Calculated properties

- rhombohedral La4ZnGa2 in R-3m, rhombohedral: DFT (r2SCAN) interband ε2 (3 eV) 12, interband ε2 (5 eV) 5.2
- ZrNi2Si2 in Fmmm: hybrid DFT (HSE06) calculated band gap 0.0 eV
- alpha-yttrium dicarbide, temp. 600 K: DFT (r2SCAN) median speed (heat carriers) 3.9 km/s
- tetragonal AgMgInF6 in P4_2nm, tetragonal: DFT (r2SCAN) strongest Raman line 521 cm-1, strongest Raman line percent of area 43, strongest Raman line efficiency 30 ×10⁻⁹ per cm per sr, total Raman efficiency 69 ×10⁻⁹ per cm per sr, mean electronic permittivity 2.34
- tetragonal MoV2N in P4/nmm, tetragonal: AM05 density of states within about 0.2 eV of the Fermi level 0.670 states/eV per atom
- orthorhombic SrCoZr2N4 in Cmcm, orthorhombic: DFT (r2SCAN) hole mass (along c) 1.5 m_e, hole mass (along b) 4.9 m_e, hole mass (along a) 5.3 m_e
- cubic TaMn in Pm-3m, cubic: DFT (r2SCAN) net magnetic moment 0.0 μB per atom
- trigonal Ag25Bi3O18 in P-3, trigonal: hybrid DFT (HSE06) calculated band gap 1.1 eV
- PbCd2Br6 in C2/m: r²SCAN+rVV10 energy above hull 26 meV/atom, cohesive energy 2.65 eV/atom, density 5.42 g/cm³, formation energy with spin-orbit coupling -0.991 eV/atom
- tetragonal AgIn2AsSe2 in I-4m2, tetragonal: MS0 formation energy -0.4 eV per atom
- Li2VSiO5 in P4/nmm: r²SCAN+U bulk modulus 114 GPa [experiment: bulk modulus = 99 GPa (single crystal, 295 K, high-pressure single-crystal XRD to 8.5 GPa)]
- orthorhombic MoCo2Ir in Amm2, orthorhombic: DFT (r2SCAN) nearest neighbours (Mo–Co) 2.57 Å, nearest neighbours (Ir–Ir) 2.58 Å, nearest neighbours (Co–Ir) 2.59 Å